{"compound": "GdTiO3Cl", "space_group": "C2/m", "method": "DFT (r2SCAN)", "atomic volume [Å³/atom]": 15}
{"compound": "BaZr(BO3)2", "space_group": "R-3c", "method": "DFT (r2SCAN)", "atomic volume [Å³/atom]": 13, "experiment": "BaZr(BO3)2 (R3c): volume 13.07 Å³/atom (diffraction)"}
{"compound": "GeSSe", "space_group": "#14", "method": "r2SCAN+rVV10", "atomic volume [Å³/atom]": 27}
{"compound": "Ca2MgSi2O7", "space_group": "P-421m", "method": "DFT (r2SCAN)", "atomic volume [Å³/atom]": 13, "experiment": "volume 12.81 Å³/atom (diffraction)"}
{"compound": "Pd3In", "space_group": "Pm-3m", "system": "+1% uniaxial strain along [001]", "method": "TPSS", "atomic volume [Å³/atom]": 16}
{"compound": "Li3SbSe4", "space_group": "#121", "method": "DFT (PBEsol)", "atomic volume [Å³/atom]": 25}
{"compound": "Al8LiNaPt4", "space_group": "#164", "method": "DFT (r2SCAN)", "atomic volume [Å³/atom]": 17}
{"compound": "Al5Pd2Sr", "space_group": "#71", "method": "DFT (r2SCAN)", "atomic volume [Å³/atom]": 19}
{"compound": "Mg2S4SeZn3", "space_group": "#119", "method": "DFT (r2SCAN)", "atomic volume [Å³/atom]": 21}
{"compound": "Sb2Sc3", "space_group": "#62", "method": "DFT (r2SCAN)", "atomic volume [Å³/atom]": 25}
{"compound": "CoO6Pb2Te", "space_group": "#2", "method": "r2SCAN+U", "atomic volume [Å³/atom]": 13, "experiment": "CoO6Pb2Te (Fm-3m): volume 12.82 Å³/atom (diffraction)"}
{"compound": "fluorite neptunium dioxide", "method": "MACE-MPA-0 (machine-learned potential)", "atomic volume [Å³/atom]": 13, "experiment": "volume 13.37 Å³/atom (diffraction)"}
{"compound": "PtSe2", "space_group": "P-3m1", "method": "r2SCAN+D3", "atomic volume [Å³/atom]": 21, "experiment": "volume 20.18 Å³/atom (diffraction)"}
{"compound": "B3BiP2", "space_group": "#156", "method": "hybrid DFT (HSE06)", "atomic volume [Å³/atom]": 14}
{"compound": "Ni3Sn4", "space_group": "#166", "method": "DFT (PBEsol)", "atomic volume [Å³/atom]": 18, "experiment": "Ni3Sn4 (C2/m): volume 17.86 Å³/atom (diffraction)"}
{"compound": "Cd3Se3TeZn", "space_group": "#8", "system": "under 1.5 GPa", "method": "PET-OMAD-S (machine-learned potential)", "atomic volume [Å³/atom]": 27}
{"compound": "kesterite-type Cu2GeTe4Zn", "method": "HISS+SOC", "atomic volume [Å³/atom]": 27}
{"compound": "CaC4O4", "space_group": "I41/amd", "method": "DFT (r2SCAN)", "atomic volume [Å³/atom]": 14}
{"compound": "F48Mo7Ta", "space_group": "#87", "method": "DFT (r2SCAN)", "atomic volume [Å³/atom]": 16}
{"compound": "In3Se4", "space_group": "#166", "system": "-3.6% strain applied along the [1-100] axis", "method": "HSE06+D3(BJ)", "atomic volume [Å³/atom]": 24}
{"compound": "CoGeLi", "space_group": "#129", "method": "DFT (r2SCAN)", "atomic volume [Å³/atom]": 15}
{"compound": "BiInS6Sb2", "space_group": "#8", "system": "under 8 GPa", "method": "r2SCAN+D3(BJ)", "atomic volume [Å³/atom]": 21}
{"compound": "Sr2AgSbO6", "space_group": "P21/c", "method": "DFT (r2SCAN)", "atomic volume [Å³/atom]": 14}
{"compound": "As2CeCs2O6", "space_group": "#12", "method": "r2SCAN+rVV10", "atomic volume [Å³/atom]": 21}
{"compound": "ZnZr2", "space_group": "#139", "method": "DFT (r2SCAN)", "atomic volume [Å³/atom]": 20}
{"compound": "HfO6SnTh", "space_group": "#33", "method": "DFT (r2SCAN)", "atomic volume [Å³/atom]": 13}
{"compound": "CuPtS2", "space_group": "#47", "method": "r2SCAN+rVV10", "atomic volume [Å³/atom]": 18}
{"compound": "AlAu2Pd2", "space_group": "#139", "method": "SevenNet-0 (machine-learned potential)", "atomic volume [Å³/atom]": 16}
{"compound": "K2O12Pu3Zn", "space_group": "#2", "method": "DFT (r2SCAN)", "atomic volume [Å³/atom]": 17}
{"compound": "trirutile-type magnesium tantalate", "system": "-3% strain applied along the [110] axis", "method": "hybrid DFT (HSE06)", "atomic volume [Å³/atom]": 11, "experiment": "unstrained MgTa2O6 (P42/mnm): volume 11.38 Å³/atom (diffraction)"}
{"compound": "AgAu5Cu6", "space_group": "#65", "method": "DFT (r2SCAN)", "atomic volume [Å³/atom]": 14}
{"compound": "tin sesquioxide", "space_group": "#148", "system": "+2.4% biaxial strain parallel to (0001)", "method": "rVV10", "atomic volume [Å³/atom]": 18}